DFT results

At the r2SCAN level, Cr$_3$Rh$_7$ in Amm2 (remark: the magnetic order is undecided) shows a largest atomic moment of 2.58 μB, a magnetisation of 0.11 T, a size of the spin polarisation at Fermi level of 2 % and a lead of parallel spins over the best other order of -81 meV per magnetic atom.
At the r2SCAN level, FePtAl$_2$ in P4/mmm shows a largest atomic moment of 2.25 μB, a magnetisation of 0.44 T, a size of the spin polarisation at Fermi level of 31 % and a lead of parallel spins over the best other order of 58 meV per magnetic atom.
At the HSE06 level, pyrochlore Ca$_2$Ru$_2$O$_7$ shows a largest atomic moment of 1.54 μB, a magnetisation of 0.00 T and a lead of parallel spins over the best other order of -63 meV per magnetic atom.
According to r2SCAN+U, NiPtRh$_2$O$_6$ in R3 (remark: the magnetic order is undecided) has a largest atomic moment of 1.66 μB, a magnetisation of 0.22 T and a lead of parallel spins over the best other order of 0.0 meV per magnetic atom.
At the r2SCAN level, Y$_2$RuO$_6$ in C2 (remark: the magnetic order is undecided) shows a largest atomic moment of 1.05 μB, a magnetisation of 0.20 T, a size of the spin polarisation at Fermi level of 100 % and a lead of parallel spins over the best other order of 2 meV per magnetic atom.
At the r2SCAN level, Mn$_8$Ge in Fmmm (remark: the magnetic order is undecided) shows a largest atomic moment of 3.80 μB, a magnetisation of 0.00 T and a size of the spin polarisation at Fermi level of 0.00 %.
At the r2SCAN+rVV10 level, Al$_5$S$_8$ in F$\bar{4}$3m shows a largest atomic moment of 0.15 μB, a magnetisation of 0.05 T, a size of the spin polarisation at Fermi level of 67 % and a lead of parallel spins over the best other order of 4 meV per magnetic atom.
According to r2SCAN+U, CsFeO$_2$ in P6$_3$22 has a largest atomic moment of 3.67 μB, a magnetisation of 0.00 T and a lead of parallel spins over the best other order of -340 meV per magnetic atom. In experiments on CsFeO2 (Pbca), the ordered moment is 3.9 μB (for Fe, neutron powder diffraction).
At the r2SCAN level, Sr$_2$Ir$_3$O$_8$ in C2/m shows a largest atomic moment of 0.40 μB and a magnetisation of 0.00 T.
According to r2SCAN, Ti$_2$V$_2$Co in I4/mmm (remark: the magnetic order is undecided) has a largest atomic moment of 1.19 μB, a magnetisation of 0.00 T, a size of the spin polarisation at Fermi level of 0.00 % and a lead of parallel spins over the best other order of -3 meV per magnetic atom.
According to r2SCAN+rVV10, NbSbTe in C2/m has a largest atomic moment of 0.48 μB, a magnetisation of 0.00 T and a size of the spin polarisation at Fermi level of 0.00 %.
At the r2SCAN+rVV10 level, CuCoCr$_2$Te$_6$ in P3m1 (remark: the magnetic order is undecided) shows a largest atomic moment of 3.06 μB, a magnetisation of 0.26 T, a size of the spin polarisation at Fermi level of 20 % and a lead of parallel spins over the best other order of 0.0 meV per magnetic atom.
According to r2SCAN, L21 ScCo$_2$Si has a largest atomic moment of 1.04 μB, a magnetisation of 0.00 T, a size of the spin polarisation at Fermi level of 0.00 % and a lead of parallel spins over the best other order of -10 meV per magnetic atom.
According to r2SCAN, LiTaFe$_2$Si$_2$ in P$\bar{3}$m1 has a largest atomic moment of 2.28 μB, a magnetisation of 0.00 T, a size of the spin polarisation at Fermi level of 0.00 % and a lead of parallel spins over the best other order of -94 meV per magnetic atom.
According to r2SCAN+U, Pr$_3$CoO$_6$ in Cmc2$_1$ (remark: 4f moments left out) has a largest atomic moment of 2.79 μB, a magnetisation of 0.30 T and a lead of parallel spins over the best other order of 1 meV per magnetic atom.
At the r2SCAN level, Sc$_3$FeGe$_3$ in C2/m shows a largest atomic moment of 2.27 μB, a magnetisation of 0.00 T, a size of the spin polarisation at Fermi level of 0.00 % and a lead of parallel spins over the best other order of -44 meV per magnetic atom.
According to r2SCAN, MgVO$_3$ in Cmcm (remark: the magnetic order is undecided) has a largest atomic moment of 0.72 μB, a magnetisation of 0.17 T and a lead of parallel spins over the best other order of 0.0 meV per magnetic atom.
At the r2SCAN level, Mn$_2$FeRhSi in P2$_1$ shows a largest atomic moment of 3.75 μB, a magnetisation of 1.12 T, a size of the spin polarisation at Fermi level of 2 % and a lead of parallel spins over the best other order of -32 meV per magnetic atom.
According to r2SCAN, Ba$_3$GaO$_5$ in I4/mcm has a largest atomic moment of 0.51 μB, a magnetisation of 0.08 T, a size of the spin polarisation at Fermi level of 100 % and a lead of parallel spins over the best other order of 31 meV per magnetic atom.
According to r2SCAN, ScNbSn in I4/mmm (remark: the magnetic order is undecided) has a largest atomic moment of 0.10 μB, a magnetisation of 0.04 T, a size of the spin polarisation at Fermi level of 18 % and a lead of parallel spins over the best other order of 2 meV per magnetic atom.
At the HSE06 level, Sr$_3$Fe$_2$O$_5$ in Immm shows a largest atomic moment of 3.40 μB, a magnetisation of 0.00 T and a lead of parallel spins over the best other order of -106 meV per magnetic atom. When Sr3Fe2O5 (Immm) is measured, the ordered moment is 2.76 μB (for Fe, 1.4 K, neutron powder diffraction).
According to r2SCAN, MnGe$_3$O$_8$ in Cmmm has a largest atomic moment of 2.48 μB, a magnetisation of 0.00 T and a lead of parallel spins over the best other order of -5 meV per magnetic atom.
According to r2SCAN+U, Ba$_2$BiCoO$_5$ in P1 has a largest atomic moment of 2.43 μB, a magnetisation of 0.00 T and a lead of parallel spins over the best other order of -9.1 meV per magnetic atom.
According to r2SCAN, Y$_5$Si$_2$ in Pnma (remark: the magnetic order is undecided) has a largest atomic moment of 0.21 μB, a magnetisation of 0.10 T and a size of the spin polarisation at Fermi level of 9 %.
According to r2SCAN, CoPd$_5$Si$_3$ in Amm2 (remark: the magnetic order is undecided) has a largest atomic moment of 1.63 μB and a lead of parallel spins over the best other order of -4 meV per magnetic atom.
According to r2SCAN, GdNi$_4$In in F$\bar{4}$3m (remark: the magnetic order is undecided) has a largest atomic moment of 7.05 μB, a magnetisation of 0.91 T, a size of the spin polarisation at Fermi level of 26 % and a lead of parallel spins over the best other order of 4 meV per magnetic atom. In experiments on it, the saturation moment per atom is 1.15 μB (powder, 2 K, SQUID magnetometry).
At the r2SCAN+U level, BaCa$_3$Ni$_4$(SO$_4$)$_8$ in C2 shows a largest atomic moment of 1.74 μB, a magnetisation of 0.00 T and a lead of parallel spins over the best other order of -2 meV per magnetic atom.
At the r2SCAN+rVV10 level, YCoGaTe$_5$ in C2/m (remark: the magnetic order is undecided) shows a largest atomic moment of 0.51 μB, a magnetisation of 0.01 T, a size of the spin polarisation at Fermi level of 47 % and a lead of parallel spins over the best other order of 0.0 meV per magnetic atom.
According to r2SCAN, PuPb$_2$ in I4$_1$/amd has a largest atomic moment of 5.33 μB, a magnetisation of 0.00 T, a size of the spin polarisation at Fermi level of 0.00 % and a lead of parallel spins over the best other order of -29 meV per magnetic atom.
According to r2SCAN+U, MgFeVO$_4$ in Imma (remark: the magnetic order is undecided) has a largest atomic moment of 3.93 μB and a magnetisation of 0.47 T.
At the r2SCAN level, OsNbO$_4$ in Pca2$_1$ shows a largest atomic moment of 0.39 μB, a magnetisation of 0.00 T and a lead of parallel spins over the best other order of -58 meV per magnetic atom.
According to r2SCAN, CoPd$_5$Si$_2$ in P$\bar{4}$ has a largest atomic moment of 1.97 μB, a magnetisation of 0.00 T, a size of the spin polarisation at Fermi level of 0.00 % and a lead of parallel spins over the best other order of -7 meV per magnetic atom.